Simulation summary

In experiments on Ca2Nb2O7 (P21), the formation enthalpy is -3346 kJ/mol (298.15 K). Calculations on monoclinic Ca2Nb2O7 with r2SCAN meta-GGA yield an enthalpy of formation of -3.2 eV per atom.

Calculations on Tl2SnS2 (P2_1/c) with r2SCAN+rVV10 yield an average QTAIM charge of Tl of 0.52 e, an average QTAIM charge of Sn of 0.97 e and an average QTAIM charge of S of -1.00 e.

Calculations on P63/mmc Cd(0001) on I-43d Bi4Ge3O12(100) with r2SCAN+rVV10 yield a d_min (film–substrate) of 2.17 Å and an interface dipole (ID) of -1.25 eV.

Calculations on mobile electrons in Te3SeO8 (P-1) with HSE06 with spin–orbit coupling yield a largest ratio of power factor to scattering time at 300 K of 5.4 ×10¹⁰ W/(m K² s), a largest ratio of power factor to scattering time at 600 K of 13 ×10¹⁰ W/(m K² s) and a largest ratio of power factor to scattering time at 900 K of 16 ×10¹⁰ W/(m K² s).

Calculations on ScHfTe4 (P2/m) with r2SCAN+rVV10 yield a magnitude of CQ(Hf) of 586 MHz and a position of the highest-frequency peak in the hafnium NQR spectrum of 123 MHz.

Calculations on the point defect S(Ga) in GaPSeS3 (P1) with HSE06 hybrid DFT yield an ε(2+/1+) − Ev of 0.46 eV, an Ec − ε(2+/1+) of 2.68 eV, an ε(1+/0) − Ev of 0.76 eV, an Ec − ε(1+/0) of 2.38 eV, an ε(0/1-) − Ev of 1.02 eV and an Ec − ε(0/1-) of 2.11 eV.

Calculations on Ba3Cu2Zn2As4 (P-3m1) with r2SCAN+rVV10 yield a mean vibrational frequency of 124 cm^-1, a Debye temperature from the mean lattice vibrational frequency of 239 K, a width of the largest phonon bandgap of 15 cm^-1, a zero-point energy of 23.1 meV per atom and a constant-volume specific heat (Cv, 298 K) of 0.274 kJ/(kg K).

With r2SCAN meta-GGA, we obtain for the (331) surface of MnFe3N4 (P-43m) a surface energy σ of 1.6 J/m2.

Calculations on VMnGa (I4mm) with PBEsol+DMFT yield a maximum dynamically screened moment of a d shell in the paramagnetic state of 0.383 μB, a maximum short-time (τ = 0) d-shell moment of 1.955 μB and an effective mass enhancement of 1.422.

Calculations on Cu2HgSnTe2S2 (C2) with r2SCAN+rVV10 yield a S 3p contribution to N(EF) in states per eV per S atom of 0.004.

Calculations on GeSnS2Te2 (P3m1) with rVV10 yield a minimum optical phonon frequency ω_min at the Γ point (imaginary modes negative) of 20.54 cm^-1.

With r2SCAN meta-GGA, we obtain for Ba2AuGa3Ge4 (P-4m2) a volume of 23 Å³ per atom.

Calculations on MgIn15Sn4 (P4/mmm) with r2SCAN meta-GGA yield an average QTAIM charge of Mg of 1.41 e, an average QTAIM charge of In of -0.05 e and an average QTAIM charge of Sn of -0.15 e.

With PBEsol+DMFT, we obtain for Ni3SbI3 (Pm) (on the lattice of Zn3SbI3) a maximum dynamically screened moment of a d shell in the paramagnetic state of 0.863 μB, a maximum short-time (τ = 0) d-shell moment of 1.074 μB and an effective mass enhancement of 4.977.

With r2SCAN meta-GGA, we obtain for Ag2TiGeO5 (Cmc2_1) a number of electrons in occupied 4d states per Ag atom of 9.9, a band center ε_4d − E_VBM of occupied Ag states of -1.95 eV, a number of electrons in occupied 3d states per Ti atom of 2.0, a band center ε_3d − E_VBM of occupied Ti states of -3.89 eV, a number of electrons in occupied 4s states per Ge atom of 0.6 and a band center ε_4s − E_VBM of occupied Ge states of -8.22 eV.

With r2SCAN+rVV10 with HSE06 band edges, we obtain for the point defect Vac(O) in Pd(NO3)2 (P2_1/c) (site 4e at 0.33 0.19 0.96, in equilibrium with the phases into which the crystal would decompose) an E_form at the VBM (q = 0) of 0.74 eV and an E_form at the VBM (q = -1) of 3.61 eV.

With r2SCAN meta-GGA, we obtain for TiTaN (P3m1) an imaginary dielectric function ε2 (interband only) at 0.5 eV of 47, an imaginary dielectric function ε2 (interband only) at 0.75 eV of 46, an imaginary dielectric function ε2 (interband only) at 1 eV of 40, an imaginary dielectric function ε2 (interband only) at 1.25 eV of 30, an imaginary dielectric function ε2 (interband only) at 1.5 eV of 25 and an imaginary dielectric function ε2 (interband only) at 2 eV of 21.

In the lab, Ga2Sn2S5 (Pna21) shows a density of 4.241 g/cm³ (orthorhombic, X-ray density). With r2SCAN meta-GGA, we obtain for Ga2Sn2S5 (Pna2_1) an E above hull of 0.0 meV per atom, an E_coh per atom of 3.68 eV per atom, a mass per unit volume of 4.09 g/cm3 and a formation energy per atom including spin-orbit coupling of -0.681 eV per atom.

Calculations on Mo4IrRhCo2 (P4/mmm) with DFT (PBEsol) yield a bulk modulus K of 298 GPa.

Calculations on In3CrO6 (R-3) with r2SCAN+U yield a B/G ratio of 2.48, a longitudinal acoustic velocity of 6.41 km s⁻¹, a transverse sound velocity of 3.28 km s⁻¹, a mean sound velocity vm of 3.68 km s⁻¹, a TD of 475 K and a minimum lattice contribution to the thermal conductivity of 1.4 W/m-K.

With r2SCAN+rVV10 with HSE06 band edges, we obtain for a film of Fm-3m SrO(100) on P4_12_12 SiO2(100), fit 2 a VBM of SrO relative to SiO2 of 2.00 eV and a CBM of SrO relative to SiO2 of -0.776 eV.

With r2SCAN meta-GGA, we obtain for TlMnSbTe3 (P2_1/m) an average on-site plus induced spin moment μs per Mn of 4.82 μB.

With r2SCAN and r2SCAN+rVV10, we obtain for TlAlBr4 (P2/c) a high-frequency dielectric constant of 3.38, a refractive index n of 1.84, a refractive index anisotropy (Δn) of 0.034, an optical reflectivity at photon energies below Eg of 0.087, an electronic contribution to the polarizability of 21.0 Å³ per formula unit and an ωLO,max of 425 cm^-1.

With r2SCAN+rVV10 with HSE06 band edges, we obtain for the point defect P(S) in RbNaS (P4/nmm) a zero-phonon line energy E_ZPL for capture of a hole by the defect with charge -1 of 2.03 eV, a reorganisation energy λ for hole capture by a centre of charge -1 of 0.57 eV, a mean phonon energy ħω for hole capture at q = -1 of 23 meV, a lower bound on the Huang–Rhys factor S for hole capture in charge state -1 of 25.1 and a peak emission energy Eem for hole capture at charge -1 (if radiative) of 1.46 eV.

With SevenNet-0 (machine-learned potential), we obtain for NaRhF6 (R-3) (remark: doubtful: it relaxed to a cell whose proportions differ from the given one's by over 8%) an elastic tensor component C44 of 5.97 GPa, a Hill-averaged Poisson ratio of 0.261, a vL (polycrystal) of 2.022 km s⁻¹, a transverse elastic wave velocity in the polycrystal of 1.150 km s⁻¹ and a Debye temperature from elastic constants of 151.5 K.

With DFT (PBEsol), we obtain for Mn2InCr3Se8 (R-3m) a shear modulus of elasticity of 26 GPa and a Young's modulus of elasticity of 69 GPa.

Calculations on Pb2AlNbO6 (P4/mmm) with MGGAC yield a theoretical band gap Eg of 1.0 eV.

Calculations on Sc3CS2 (C2/m) with r2SCAN meta-GGA yield a second-order elastic constant C11 of 241 GPa, a second-order elastic constant C12 of 57.6 GPa, a second-order elastic constant C13 of 66.7 GPa, a second-order elastic constant C22 of 242 GPa, a second-order elastic constant C23 of 65.5 GPa and a second-order elastic constant C33 of 221 GPa.

With r2SCAN+rVV10, we obtain for a-Si–C–H (59 at.% Si, 7 at.% C and 34 at.% H, 2.000 g/cc) (remark: a learned potential made the glass; the alloy has partly unmixed) a phonon heat capacity Cv(500 K) in the harmonic approximation of 1.06 kJ/(kg K) and a phonon heat capacity Cv(600 K) in the harmonic approximation of 1.11 kJ/(kg K).

With r2SCAN with HSE06 band edges, we obtain for Al on Pb's site in Rb2PbO3 (Pnma) a no. of unpaired electrons for defect charge +1 of 0.00, a no. of unpaired electrons for defect charge 0 of 1 and a no. of unpaired electrons for defect charge -1 of 0.00.

With r2SCAN meta-GGA, we obtain for Sr3VSb3 (Cmme) a volume of 35 Å³ per atom.

With r2SCAN meta-GGA, we obtain for Pd8Zn2In (C2/m) a number of electrons in occupied 5p states per In atom of 2.0 and a barycentre of the filled part of the In 5p band referenced to the Fermi energy of -3.63 eV.